First-principles data

Calculations on Mn3Co2Ni7 (space group Pmmm, #47) with MEAM (force field) yield a V/N of 11.3 Å^3/atom. With mBEEF, we obtain for Ag3TaS2Te2 (space group C2, #5) a V/N of 27.9 Å^3/atom. With r²SCAN, we obtain for Y2Pt4InGe3 (space group P-4m2) a V/N of 19.0 Å^3/atom. With r²SCAN, we obtain for SrMg4Al (space group Pmma, #51) a V/N of 26.4 Å^3/atom. Calculations on Mn2Au6Al (space group P42/mnm) with r²SCAN yield a V/N of 16.7 Å^3/atom. With r²SCAN, we obtain for Nb3PdCu (space group I4mm, #107) a V/N of 16.2 Å^3/atom. Calculations on Si2Ge3C (space group Imm2, #44) (at 20 GPa) with HSE yield a V/N of 15.5 Å^3/atom. Calculations on Pb2CdSe2Te (space group P3m1, #156) with HSE yield a V/N of 28.8 Å^3/atom. Calculations on CaRh2Ga2 (space group P4/nmm, #129) with r²SCAN yield a V/N of 18.1 Å^3/atom. With r2SCAN+U+rVV10, we obtain for Cs2NiICl6 (space group I4/mmm, #139) a V/N of 30.8 Å^3/atom. Calculations on LaAuGa2 (space group R-3m, #166) ((0001)-plane biaxial strain: -1.5%) with PET-MAD-S 1.6 (machine-learned potential) yield a V/N of 21.7 Å^3/atom. With r²SCAN, we obtain for Mg2Cd3Se5 (space group Cmc2_1, #36) a V/N of 27.8 Å^3/atom. With r2SCAN+rVV10, we obtain for MnWSiS6 (space group P-1, #2) a V/N of 21.9 Å^3/atom. With PET-OMat-S (machine-learned potential), we obtain for Ag10CoNi (space group I4/mmm, #139) a V/N of 16.7 Å^3/atom. Calculations on ZnCd2STe2 (space group I-4m2) with optB88-vdW yield a V/N of 30.9 Å^3/atom. With r²SCAN, we obtain for Li2NbF6 (space group P-31m, #162) a V/N of 10.8 Å^3/atom. When Li2NbF6 (P-31m) is measured, the volume is 10.95 Å³/atom (diffraction).